DFT results

r²SCAN predicts that BaPd3Au2(21-31) (P6/mmm) has an E_surf of 1.13 J/m^2. r²SCAN gives a complex of a nitrogen-on-oxygen substitution and an aluminum-on-silicon substitution in low quartz (SiO2) a binding energy E_b (Al_Si^× + N_O^• ⇌ (Al_Si-N_O)^•, energy released on pairing) of 1.12 eV, a binding energy E_b (Al_Si^× + N_O^× ⇌ (Al_Si-N_O)^×, energy released on pairing) of 1.19 eV, a binding energy E_b (Al_Si′ + N_O^× ⇌ (Al_Si-N_O)′, energy released on pairing) of -0.20 eV and a binding energy E_b (Al_Si′ + N_O′ ⇌ (Al_Si-N_O)′′, energy released on pairing) of -2.02 eV. r²SCAN predicts that MgS2 (Pa-3) has a static dielectric constant ε_0 of 8.6. LDA gives a neutral native tin interstitial in Zr6FeSn2 (P-62m) (simulation box of 27 atoms) a density of electronic states g(E) within roughly 0.4 eV on either side of the Fermi level of 0.897 states/eV per atom. the Bethe-Salpeter equation (on r²SCAN's bands) predicts that CaO2 (C2/c) (gap: G0W0) has an E_b^BSE (lowest singlet exciton) of 1.942 eV, an energy of the first bright exciton relative to the lowest singlet exciton of 1341 meV, an offset above S_1 of the lowest singlet exciton that is not optically dark of 0.000 meV, a total oscillator strength per unit volume of the lowest-energy bright exciton of 0.24 per nm³, a polarization-maximized oscillator strength of the lowest bright excitonic transition of 0.7 per nm³ and a singlet–triplet energy gap ΔE_ST of 1100.9 meV. r²SCAN predicts that Ti4N5(101) (I4/m) (terminated by N over Ti, N and Ti) has an E_surf of 1.69 J/m^2. r²SCAN+rVV10 with HSE06 band edges predicts that a RbLuO2(0001)/Cu2O(111) junction has a valence-band offset (RbLuO2 minus Cu2O) of 0.642 eV and a conduction-band offset (RbLuO2 minus Cu2O) of 3.86 eV. r²SCAN with HSE06 band edges gives a native oxygen interstitial in cubic ZrOS a no. of unpaired e⁻ (charge +2) of 0.00, a no. of unpaired e⁻ (charge +1) of 1, a no. of unpaired e⁻ (charge 0) of 0.00 and a no. of unpaired e⁻ (charge -2) of 0.00. r²SCAN predicts that LiO2 (P21/c) has a volume per atom of 10.4 Å³ per atom. Experimentally, LiO2 (Fm-3m) has a volume of 8.59 Å³/atom (diffraction). rVV10 gives CTe2 (Pbcn) a volume per atom of 33.7 Å³ per atom. LDA predicts that rock-salt MgTe (+1.5% isotropic strain within the (001) plane) has an energy relative to the unstrained structure of 3.606 meV per atom and a mean in-plane normal stress in the tension-positive convention of 1.634 GPa. r²SCAN+U predicts that BaYCo4O7 (Cc) has a mean atoms-in-molecules (AIM) basin volume for Ba of 24.4 Å3, a mean atoms-in-molecules (AIM) basin volume for Y of 12.4 Å3, a mean atoms-in-molecules (AIM) basin volume for Co of 10.6 Å3 and a mean atoms-in-molecules (AIM) basin volume for O of 14.0 Å3. r²SCAN gives Ca3Ag2Al9 (Immm) an elastic tensor component C11 of 134 GPa, an elastic tensor component C12 of 51.0 GPa, an elastic tensor component C13 of 28.2 GPa, an elastic tensor component C22 of 119 GPa, an elastic tensor component C23 of 32.2 GPa and an elastic tensor component C33 of 125 GPa. HSE06 predicts that HfCuSi2 (P4/nmm) (+1.2% isotropic strain within the (001) plane) (remark: without LO-TO splitting) has a highest optical phonon frequency at Γ of 346 1/cm. HSE06 gives an aluminum-on-titanium substitution in fresnoite (Ba2TiSi2O8) a (0/1−) CTL above the VBM of 2.42 eV and a (0/1−) CTL below the CBM of 3.43 eV. r²SCAN gives HfTiN2 (P4/mmm) a frequency-pressure slope of the highest phonon mode of 3.6 cm-1/GPa, a Grüneisen parameter of the highest-frequency mode of 1.83, a minimum mode Grüneisen parameter for frequencies at or above 50 cm-1 of 1.23 and a bulk modulus of 282 GPa. r²SCAN predicts that vacancy-assisted diffusion of substitutional hafnium on germanium sites in rutile GeO2 (-4 charge state) has a migration barrier height along [1 1 0] of 3.24 eV, an energy at the top of the highest solute-atom jump of 3.02 eV, a (1 -1 0) in-plane migration barrier (upper bound) of 3.29 eV and a 3D migration energy E_m (upper bound) of 3.54 eV. r²SCAN predicts that ScNbO4 (Pnc2) has a r2SCAN band gap without spin-orbit coupling of 3.82 eV. As measured, ScNbO4 (monoclinic wolframite-type, P2/c) has a band gap of 4.8 eV (powder, UV-vis diffuse reflectance). r²SCAN gives Na5Ho4Si4O16F (I-4) a maximum n³r of 1.63 pm/V and a largest n³r divided by the dielectric constant along the field of 0.13 pm/V. r²SCAN gives K4RaH6 (Cmcm) an electron effective mass along b of 0.41 m_0, an electron effective mass along a of 0.60 m_0 and an electron m* (∥ c) of 1.3 m_0. r²SCAN+U gives Cd2Fe2O7 (Fd-3m) a magnetic moment of 0.55 μ_B/atom. r²SCAN gives Sc3RhGa5 (Amm2) a CIELAB lightness L* of 77, an a* of 0.00, a CIE b* of 1 and a metric chroma C*_ab of 1. r²SCAN+U predicts that AgBiCo2F8 (Cmmm) has an elastic tensor component C44 of 32.4 GPa, an elastic tensor component C55 of 3.8 GPa and an elastic tensor component C66 of 1.0 GPa. r²SCAN predicts that NaYAs2O7 (C2) (uniaxial ε_[100] = +2%, ε_⊥ = 0) (remark: without LO-TO splitting) has a highest optical phonon frequency at Γ of 910 1/cm. isotropic Eliashberg theory in r²SCAN gives KCuSn2 (Cmcm) a superconducting transition temperature from isotropic Eliashberg theory of 0.0 K. PET-OMAD-S (machine-learned potential) predicts that Sc4AsS3 (I4/mmm) has an E_f of -1.89 eV atom⁻¹. r²SCAN+rVV10 gives Ni2BiS (Pmma) a magnitude of e²qQ/h at the S site of 3.88 MHz and a highest S NQR frequency of 2.15 MHz. r²SCAN predicts that ThRuSi3 (I4mm) has an elastic tensor component C11 of 241 GPa, an elastic tensor component C12 of 74.9 GPa, an elastic tensor component C13 of 92.4 GPa, an elastic tensor component C33 of 229 GPa, an elastic tensor component C44 of 65.6 GPa and an elastic tensor component C66 of 73.9 GPa. r²SCAN+rVV10 gives TaNbSe4 (C2/m) a plasma energy ħω_p of 4.09 eV, an rms electron group velocity at E_F of 5.01 ×10⁵ m/s, a ρλ of 15.5 ×10⁻¹⁶ Ω m², a min. plasma freq. of 2.30 eV, a maximum plasma energy ħω_p of 4.84 eV and an electrical resistivity times electron mean free path (ρ·λ) for transport along the best axis of 11.8 ×10⁻¹⁶ Ω m². r²SCAN gives K3MoO3(PO4) (C2/m) an elastic tensor component C44 of 19.7 GPa, an elastic tensor component C55 of 21.5 GPa, an elastic tensor component C66 of 14.6 GPa, an elastic tensor component C15 of -1.2 GPa, an elastic tensor component C25 of 4.3 GPa and an elastic tensor component C35 of -4.4 GPa. r²SCAN+rVV10 predicts that La6Rh2IrTe3 (C2/m) has a wavelength of the reflectance dip of 690 nm and a R_min at the reflectivity dip of 31 %. r²SCAN predicts that Sc5IrPt4 (P4/mmm) has a magnetic moment of 0.01 μ_B/atom.